{"formula": "Mg6Rh", "sg": "Cmcm", "xc": "r²SCAN", "calculated band gap [eV]": 0.0}
{"formula": "BaMn3Fe3O11", "sg": "Cmcm", "xc": "r2SCAN+U", "formation energy [eV/atom]": -2.0}
{"formula": "tetragonal Ti5MoSn2", "sg": "No. 139", "xc": "r²SCAN", "electrons per atom (filled shells, Ti 3d)": 2.9, "band centre from the Fermi level (filled shells, Ti 3d) [eV]": -1.40, "electrons per atom (filled shells, Mo 4d)": 5.5, "band centre from the Fermi level (filled shells, Mo 4d) [eV]": -1.79, "electrons per atom (filled shells, Sn 5s)": 1.4, "band centre from the Fermi level (filled shells, Sn 5s) [eV]": -8.20}
{"formula": "orthorhombic NaZnSnAs", "sg": "No. 19", "xc": "r²SCAN", "bulk modulus [GPa]": 47}
{"formula": "tetragonal LaCuAl2Ga", "sg": "No. 107", "xc": "MACE-MPA-0 (machine-learned potential)", "elastic constant C44 [GPa]": 66.29, "Poisson's ratio (Hill average)": 0.224, "longitudinal speed of sound in a polycrystal [km/s]": 5.099, "transverse speed of sound in a polycrystal [km/s]": 3.042, "elastic Debye temperature [K]": 372.1}
{"formula": "monoclinic ZrV15P64", "sg": "No. 5", "xc": "HSE", "calculated band gap [eV]": 0.4}
{"formula": "SrSiF6", "sg": "R-3", "xc": "AFQMC", "cohesive energy [eV/atom]": 5.217}
{"formula": "PtAg3", "sg": "Pm-3m", "case": "compare: mixture", "xc": "DFT-LDA", "volume in LDA [Å³ per atom]": 15.59, "formation energy in LDA [eV per atom]": 0.008}
{"formula": "tetragonal La8Rh5Pd", "sg": "No. 82", "xc": "r²SCAN", "formation energy [eV/atom]": -0.7}
{"formula": "La3Rh18Ga2Si10", "sg": "C2", "case": "far pair", "xc": "BLYP", "density of states within about 0.4 eV of the Fermi level [states/eV per atom]": 0.388}
{"formula": "tetragonal FeMoSe4Cl", "sg": "No. 129", "xc": "rVV10", "remark": "without LO-TO splitting", "highest zone-center phonon [cm-1]": 302}
{"formula": "V5Mo4Pd", "sg": "P4/mmm", "xc": "r2SCAN + spin-orbit coupling", "spin magnetisation [T]": 0.13}
{"formula": "Mg30ZnVO32", "sg": "P4/mmm", "xc": "r2SCAN+U", "site moments (V) [μB]": 2.23}
{"formula": "monoclinic VMoF8", "sg": "No. 4", "xc": "r2SCAN+U+rVV10", "remark": "the magnetic order is undecided", "magnetic moment [μB/atom]": 0.3}
{"formula": "rhombohedral Hf2ZnAl3", "sg": "No. 166", "xc": "the RPA on formation and cohesion (on r2SCAN's orbitals)", "cohesive energy by the RPA [eV per atom]": 4.32, "formation energy by the RPA [eV per atom]": -0.41}
{"formula": "trigonal Ni2CuSn2", "sg": "No. 156", "xc": "PET-OMat-S (machine-learned potential)", "bulk modulus [GPa]": 119}
{"formula": "monoclinic Zr2AlGe", "sg": "No. 11", "xc": "r²SCAN", "remark": "−0.97 eV and −0.93 eV on other faces", "adsorption energy of H by r2SCAN [eV]": -0.56}
{"formula": "trigonal NaLa(SO4)2·H2O", "sg": "No. 152", "xc": "r2SCAN + spin-orbit coupling", "r2SCAN gap with the coupling [eV]": 5.52}
{"formula": "cubic InSb", "sg": "No. 216", "observed": "electronic permittivity 15.7 (cubic)", "xc": "HSE", "remark": "a coarse k-mesh leaves it low", "electronic permittivity": 11.9}
{"formula": "cubic Yb4Os7Ge6", "sg": "No. 229", "xc": "r²SCAN", "elastic constant (C11) [GPa]": 308, "elastic constant (C12) [GPa]": 113, "elastic constant (C44) [GPa]": 94.8}
{"formula": "cubic SrPtSi", "sg": "No. 198", "case": "p-type conduction", "xc": "HSE06 + spin-orbit coupling", "highest power factor over relaxation time (300 K) [×10¹⁰ W/(m K² s)]": 0.93, "highest power factor over relaxation time (600 K) [×10¹⁰ W/(m K² s)]": 3.5, "highest power factor over relaxation time (900 K) [×10¹⁰ W/(m K² s)]": 7.3}
{"formula": "ω-Mo", "observed": "Mo (Im-3m): volume 15.59 Å³/atom (diffraction)", "xc": "r²SCAN", "volume [Å³/atom]": 16}
{"formula": "hexagonal AlB2", "sg": "No. 191", "case": "wavelength: 215, thickness: 10", "xc": "r²SCAN", "least plasma energy over polarisations [eV]": 8.44, "ratio of the second-greatest to the greatest of the three principal plasma energies": 0.80, "width of the clear window above the lowest plasmon [eV]": 0.70, "reflectance at 215 nm [%]": 45, "plasmonic quality −ε1/ε2 at 215 nm": 0.00, "lightness L*": 81}
{"formula": "monoclinic Mn6O7F5", "sg": "No. 8", "xc": "r2SCAN+U and HSE06", "remark": "signs depend on the cell's orientation", "piezoelectric strain coefficient (d31) [pC/N]": 1.1, "piezoelectric strain coefficient (d32) [pC/N]": 0.0, "piezoelectric strain coefficient (d33) [pC/N]": 1.5, "piezoelectric strain coefficient (d35) [pC/N]": -3.3}
{"formula": "tetragonal TlBa2AcF8", "sg": "No. 119", "xc": "r²SCAN", "field gradient Vzz (Tl) [×10²¹ V/m²]": -1.56, "field gradient's asymmetry (Tl)": 0.00, "field gradient Vzz (Ac) [×10²¹ V/m²]": 5.21, "field gradient's asymmetry (Ac)": 0.00, "field gradient Vzz (F) [×10²¹ V/m²]": 0.90, "field gradient's asymmetry (F)": 0.51}
{"formula": "Bi3MnO7", "sg": "Pm", "xc": "r2SCAN+U", "elastic constant (C11) [GPa]": 131, "elastic constant (C12) [GPa]": 53.6, "elastic constant (C13) [GPa]": 62.0, "elastic constant (C22) [GPa]": 204, "elastic constant (C23) [GPa]": 60.5, "elastic constant (C33) [GPa]": 157}
{"formula": "MgNi4Al8", "sg": "C2/m", "case": "neutral Ni-on-Al antisite (10-fold site), 26-atom cell, from the pure elements", "xc": "DFT-LDA", "remark": "doubtful: it includes the strain energy of another functional's geometry", "formation energy [eV]": -0.3}
{"formula": "CoPdAgIn", "sg": "Pmmm", "case": "on the lattice of PtPdAgIn", "xc": "r²SCAN", "lowest optical phonon at the zone centre (negative if imaginary) [cm⁻¹]": 66.24}
{"formula": "Cd0.75Sn0.25S", "sg": "No. 186", "case": "random mixed crystal", "xc": "HSE", "remark": "The cell didn't keep the structure that is given, since its atoms moved up to 2.0 Å from their sites and it was strained by 5%, so its values are those of a distorted form", "calculated band gap [eV]": 1.7}
{"formula": "monoclinic Tl4CeTe4", "sg": "No. 12", "xc": "r2SCAN+rVV10", "electrons per atom (filled shells, Te 5s)": 1.7, "band centre from the valence band top (filled shells, Te 5s) [eV]": -10.36, "electrons per atom (filled shells, Te 5p)": 4.3, "band centre from the valence band top (filled shells, Te 5p) [eV]": -1.69}
{"formula": "monoclinic BaPt4As6", "sg": "No. 15", "case": "for T = 300 K", "xc": "r²SCAN", "cubic forces at classical thermal displacements percent of harmonic": 13, "four phonon percent of heat carrying phonons scattering": 3, "tunnelling percent of conductivity": 1}
{"formula": "orthorhombic Rb2NiVS4", "sg": "No. 70", "xc": "r2SCAN+rVV10", "energy above hull [meV/atom]": 0.0, "cohesive energy [eV/atom]": 4.17, "density [g/cm³]": 3.32}